First-principles data

At the r2SCAN meta-GGA level, Mn2Co2NiPtGa2 [P-4m2] shows an energy above the convex hull of 0.0 meV/atom, an E_coh of 4.43 eV atom⁻¹, a DOS at the Fermi level of 0.26 per eV per atom, an unrenormalized Sommerfeld coefficient γ0 of 4.96 mJ/(mol K²), a density of 10.22 g/cm³ and a SOC-corrected formation energy of -0.435 eV atom⁻¹.

According to r2SCAN meta-GGA, Ba₂HfNbN₄ [P4mm] has an energy above the convex hull of 72 meV/atom, an E_coh of 5.86 eV atom⁻¹, a DOS at the Fermi level of 0.49 per eV per atom, an unrenormalized Sommerfeld coefficient γ0 of 9.20 mJ/(mol K²), a density of 7.15 g/cm³ and a SOC-corrected formation energy of -1.354 eV atom⁻¹.

At the r2SCAN meta-GGA level, Pd₅Cd [Cmmm] shows an energy above the convex hull of 0.0 meV/atom, an E_coh of 3.80 eV atom⁻¹, a DOS at the Fermi level of 1.04 per eV per atom, an unrenormalized Sommerfeld coefficient γ0 of 14.70 mJ/(mol K²) and a density of 11.49 g/cm³.

At the r2SCAN meta-GGA level, HfNi₄Ga₃ [P4/mmm] shows an energy above the convex hull of 77 meV/atom, an E_coh of 4.62 eV atom⁻¹, a DOS at the Fermi level of 0.47 per eV per atom, an unrenormalized Sommerfeld coefficient γ0 of 8.80 mJ/(mol K²), a density of 10.03 g/cm³ and a SOC-corrected formation energy of -0.430 eV atom⁻¹.

At the r2SCAN meta-GGA level, La₃IrC₄ [C2/m] shows an energy above the convex hull of 4 meV/atom, an E_coh of 6.61 eV atom⁻¹, a DOS at the Fermi level of 0.20 per eV per atom, an unrenormalized Sommerfeld coefficient γ0 of 3.76 mJ/(mol K²), a density of 7.56 g/cm³ and a SOC-corrected formation energy of -0.434 eV atom⁻¹.

According to r2SCAN meta-GGA, Ti₄Rh₅In [P4/mmm] has an energy above the convex hull of 29 meV/atom, an E_coh of 5.60 eV atom⁻¹, a DOS at the Fermi level of 0.98 per eV per atom, an unrenormalized Sommerfeld coefficient γ0 of 23.0 mJ/(mol K²) and a density of 9.01 g/cm³.

At the r2SCAN meta-GGA level, V₂GeC [R3m] shows an energy above the convex hull of 34 meV/atom, an E_coh of 5.71 eV atom⁻¹, a DOS at the Fermi level of 0.62 per eV per atom, an unrenormalized Sommerfeld coefficient γ0 of 5.84 mJ/(mol K²) and a density of 6.62 g/cm³. Measurements on V2GeC (MAX phase, P63/mmc) find a Sommerfeld coefficient of 19 mJ/(mol K²) (low-temperature heat capacity). Measurements on V2GeC (P63/mmc) find a density of 6.5 g/cm³.

According to r2SCAN meta-GGA, SnTaS₂ [P6₃/mmc] has an energy above the convex hull of 2 meV/atom, an E_coh of 5.23 eV atom⁻¹, a DOS at the Fermi level of 0.25 per eV per atom, an unrenormalized Sommerfeld coefficient γ0 of 2.36 mJ/(mol K²), a density of 7.19 g/cm³ and a SOC-corrected formation energy of -0.938 eV atom⁻¹. In experiments on it, the Sommerfeld coefficient is 4.44 mJ/(mol K²) (at a low temperature, from the heat capacity, on a single crystal) and the density is 7.31 g/cm³ (density from cell, neutron powder diffraction).

According to r2SCAN+rVV10, Y₈As₃PTe₄ [R-3m] has an energy above the convex hull of 14 meV/atom, an E_coh of 5.38 eV atom⁻¹, a DOS at the Fermi level of 0.40 per eV per atom, an unrenormalized Sommerfeld coefficient γ0 of 15.0 mJ/(mol K²), a density of 5.81 g/cm³ and a SOC-corrected formation energy of -1.781 eV atom⁻¹.

At the r2SCAN meta-GGA level, SrCa₄Rh₂ [Ima2] shows an energy above the convex hull of 86 meV/atom, an E_coh of 3.22 eV atom⁻¹, a DOS at the Fermi level of 0.55 per eV per atom, an unrenormalized Sommerfeld coefficient γ0 of 9.03 mJ/(mol K²) and a density of 3.43 g/cm³.

According to r2SCAN meta-GGA, UIr₂Zn₂₀ [Fd-3m] has an energy above the convex hull of 0.0 meV/atom, an E_coh of 2.34 eV atom⁻¹, a DOS at the Fermi level of 0.26 per eV per atom, an unrenormalized Sommerfeld coefficient γ0 of 14.0 mJ/(mol K²), a density of 9.14 g/cm³ and a SOC-corrected formation energy of -0.199 eV atom⁻¹. As measured, it has a Sommerfeld coefficient of 451 mJ/(mol K²) (single crystal, heavy fermion, approximate low-temperature C/T, zero field, specific heat).

At the r2SCAN meta-GGA level, Nb₃V₈Mo [P3m1] shows an energy above the convex hull of 19 meV/atom, an E_coh of 5.25 eV atom⁻¹, a DOS at the Fermi level of 0.63 per eV per atom, an unrenormalized Sommerfeld coefficient γ0 of 17.9 mJ/(mol K²) and a density of 7.29 g/cm³.